With r2SCAN, we obtain for intermetallic TiZnAl (P6̄m2, #187) an ε2^inter(3 eV) of 13 and an ε2^inter(5 eV) of 20.
With r2SCAN+rVV10, we obtain for intermetallic CoCuAl (I4mm, #107) (under an applied pressure of 8 GPa) a density of states within about 0.2 eV of the Fermi energy of 0.414 states/eV per atom and a mean carrier speed at the Fermi energy of 4.452 10⁵ m/s.
Calculations on LaC2AtO6 (C2/c) with HSE06 yield a computed electronic band gap of 3.89 eV.
Calculations on CrCoNiRh (Pmmm) with r2SCAN yield a L* of 87, an a* of 0.00, a CIELAB b* of -2 and a C* (CIELAB color) of 2.
Calculations on intermetallic PtInSn (F4̄3m, #216) with r2SCAN (remark: metallic, and in good metals electrons carry most of the heat) yield a ratio of bulk to shear moduli (K/G) of 3.21, a longitudinal wave velocity of 3.78 km/s, a vt of 1.77 km/s, a Debye sound velocity vD of 2.00 km/s, a Debye temperature (ΘD) of 212 K and a minimal lattice thermal conductivity (k_min) of 0.52 W/mK.
Calculations on half-Heusler HfIrSb with r2SCAN (remark: signs depend on the cell's orientation) yield a second-order nonlinear coefficient d14 of -144 pm/V.
Calculations on Cr2OSBr2 (Pmmn) (at 1 GPa) with r2SCAN+rVV10 yield a largest Cr–ligand distance in the first coordination shell of 2.491 angstrom and a ΔV/V0 of -3.192 %.
With Boltzmann equation in r2SCAN, we obtain for MgHgTe2 (R3m) a ratio of coherence conductivity κc to total lattice thermal conductivity κL at room temperature (BTE with the r2SCAN functional) of 3.98 %, a ratio of largest to smallest principal lattice thermal conductivity at room temperature from the phonon Boltzmann equation at the r²SCAN level of 1.53, a smallest principal value of the lattice thermal conductivity tensor at room temperature from the Boltzmann transport equation with r²SCAN of 1.32 W/mK, a mean relative phonon linewidth at room temperature (BTE, r2SCAN) of 5.35 % and a r2SCAN BTE lattice thermal conductivity at room temperature, averaged over x, y and z of 1.78 W/mK.
Calculations on the cesium indium fluoride CsInF₃ (R3̄, #148) with r2SCAN yield a theoretical density of 4.893 g cm⁻³, an average nearest-neighbor distance of 2.361 angstrom, an a-axis lattice constant of 6.656 angstrom, a c of 16.17 angstrom and an average distance from Cs to its 6 nearest neighbors of 3.241 angstrom.
With r2SCAN+rVV10, we obtain for NiTe₂(0001) grown on Er(101̄1) a work per unit area to separate the interface into two free surfaces of 2.60 J m⁻², a shortest interatomic distance across the interface of 2.89 angstrom and a V_CPD of 1.37 eV.
Calculations on FrAlPo2 (C2/c) with r2SCAN+rVV10 shifted to the HSE06 gap yield a computed absorption threshold measured from the band-gap energy of 0.34 eV, an optical absorption edge at 10 μm⁻¹ (direct transitions only) of 2.88 eV, a direct-transition absorption coefficient α(589 nm) of 0.00 per μm and an ideal solar cell efficiency for a 0.5 μm thick absorber with direct absorption only of 11.6 %.
Calculations on C7H6BFO2 (P-1) with r2SCAN+rVV10 yield a volume per atom of 9.3 Å³/atom. Measurements on C7H6BFO2 (P-1) find a volume of 10.27 Å³/atom (298 K, diffraction).
With r2SCAN with HSE06 band edges, we obtain for the point defect Oᵢ in cubic HfV₂O₇ (Pa3̄, #205) (at the allowed chemical potentials that minimize its formation energy) a midgap formation energy of 2.26 eV.
With HSE03, we obtain for the (010) surface of R-Nb2O5 (C2/m) (9.6 Å film) a computed smallest direct gap of 3.490 eV. As measured, bulk Nb2O5 (orthorhombic T-phase, Pbam) has a band gap of 3.42 eV (powder, UV-vis spectroscopy).
With r2SCAN, we obtain for the point defect Ir_V in CV₂ (P3̄m1, #164) (on 1 of 18 sublattice sites) a density of states within about 0.4 eV of the Fermi energy of 0.527 states/eV per atom.
Calculations on GeAs₂O₇ (Pa3̄, #205) with HSE06 yield a computed electronic band gap of 4.31 eV.
Calculations on the cesium lanthanum titanium oxide CsLaTiO₄ (P2₁/m, #11) with r2SCAN shifted to the HSE06 gap yield a static refractive index n(0) of 1.80, a high-frequency relative permittivity of 3.24, a refractive index n (λ = 589 nm) of 1.83, a long-wavelength birefringence of 0.101, a birefringence (λ = 589 nm) of 0.109 and an Abbe number of 37.
With r2SCAN shifted to the HSE06 gap, we obtain for the bismuth titanium niobium oxide Bi₃TiNbO₉ (I4mm, #107) an optical absorption edge at 1 μm⁻¹ (direct transitions only) of 4.35 eV, a computed absorption threshold measured from the band-gap energy of 1.36 eV, an optical absorption edge at 10 μm⁻¹ (direct transitions only) of 4.50 eV, a direct-transition absorption coefficient α(589 nm) of 0.00 per μm and an ideal solar cell efficiency for a 0.5 μm thick absorber with direct absorption only of 0.0 %.
With r2SCAN, we obtain for ZnBe2S3 (Fdd2) (remark: without LO-TO splitting) a highest Γ-point phonon frequency of 609 cm⁻¹.
With r2SCAN+rVV10, we obtain for C₁₂H₁₆Br₂N₂Na₂O₇S₂ (C2, #5) a density-of-states mass md* for holes of 23 m_e, a 300 K effective density of valence-band states NV of 2.8e+21 cm⁻³ and an energy separation ΔE to the next valence band of 0.00 eV.
With r2SCAN, we obtain for intermetallic Sc₆Co₅ (Immm, #71) a G-modulus of 49.8 GPa, a modulus of elasticity of 126 GPa, a negative ratio of transverse to axial strain of 0.26, a theoretical density of 5.13 g cm⁻³, a bulk modulus B of 87.8 GPa and an AU of 0.83.
With LDA, we obtain for CsCl-type PbTe (under an applied pressure of 4.5 GPa) a volume per atom of 26.8 Å³/atom. Measurements on PbTe (Fm-3m) at ambient pressure find a volume of 33.73 Å³/atom (diffraction).
Calculations on the nickel ruthenium zinc germanide NiRuZnGe (F4̄3m, #216) with r2SCAN yield a number of 3d electrons per nickel atom in filled states of 9.0, an occupied Ni 3d band center relative to the Fermi level of -2.35 eV, a number of 4d electrons per ruthenium atom in filled states of 7.8, an occupied Ru 4d band center relative to the Fermi level of -2.81 eV, a number of 3d electrons per zinc atom in filled states of 9.9 and an occupied Zn 3d band center relative to the Fermi level of -7.97 eV.
Calculations on intermetallic Ni₃Zn₂ (R3̄m, #166) with r2SCAN yield a ħω_p of 5.11 eV, a r.m.s. Fermi speed of 4.21 ×10⁵ m/s, a ρλ of 8.30 ×10⁻¹⁶ Ω m², a lowest Drude plasma frequency of 4.83 eV, a largest principal value of ωp of 5.25 eV and a resistivity–mean free path product along the best axis of 8.27 ×10⁻¹⁶ Ω m².
With r2SCAN, we obtain for the (001) surface plane of LiGaAs₂O₇ (C2, #5) (outermost layer half a layer of LiGa, subsurface O) an E_surf of 0.97 J m⁻².
With HSE06, we obtain for electrons in ErBi (Fm-3m) a thermopower at room temperature for a doping level of 1e+18 cm⁻³ of -5 μV K⁻¹, a thermopower at room temperature for a doping level of 1e+19 cm⁻³ of -5 μV K⁻¹, a thermopower at room temperature for a doping level of 1e+20 cm⁻³ of -6 μV K⁻¹ and a thermopower at room temperature for a doping level of 1e+21 cm⁻³ of -8 μV K⁻¹.
Calculations on the yttrium cobalt iodide Y₆CoI₁₀ (P1̄, #2) with r2SCAN+rVV10 yield a saturation magnetisation μ_0M_s of 0.019 T.
With r2SCAN0, we obtain for MnGeO3 (Pbca) a formation energy per atom of -2.02 eV per atom.
Calculations on the point defect Sb_Te (site 5 of 6) in magnesium zinc telluride MgZn₅Te₆ (P3m1, #156) (on 1 of 18 sublattice sites) with rSCAN (remark: doubtful: it includes the strain energy of another functional's geometry) yield a substitution energy E_sub of 1.71 eV.
With r2SCAN+U, we obtain for the chromium molybdenum oxide CrMoO₄ (Cmmm, #65) an electron DOS effective mass of 1.2 m_e, a conduction-band effective DOS at room temperature of 3.3e+19 cm⁻³, a ΔE to next CB (same spin) of 1.92 eV, an energy separation to the opposite-spin conduction band minimum of 1.23 eV, a mh* of 2.0 m_e and a density-of-states mass md* for holes of 1.3 m_e.
With r2SCAN, we obtain for intermetallic CaY₄Pd₁₅ (P4/mmm, #123) a mean Bader atomic volume of calcium of 11.5 Å^3, a mean Bader atomic volume of yttrium of 13.2 Å^3 and a mean Bader atomic volume of palladium of 18.6 Å^3.
With r2SCAN, we obtain for the 189Os Mössbauer spectrum of lithium strontium osmium oxide LiSr₃OsO₆ (R3̄c, #167) an isomer shift δ at the Os site referred to the iridium-189 source of -0.25 mm/s.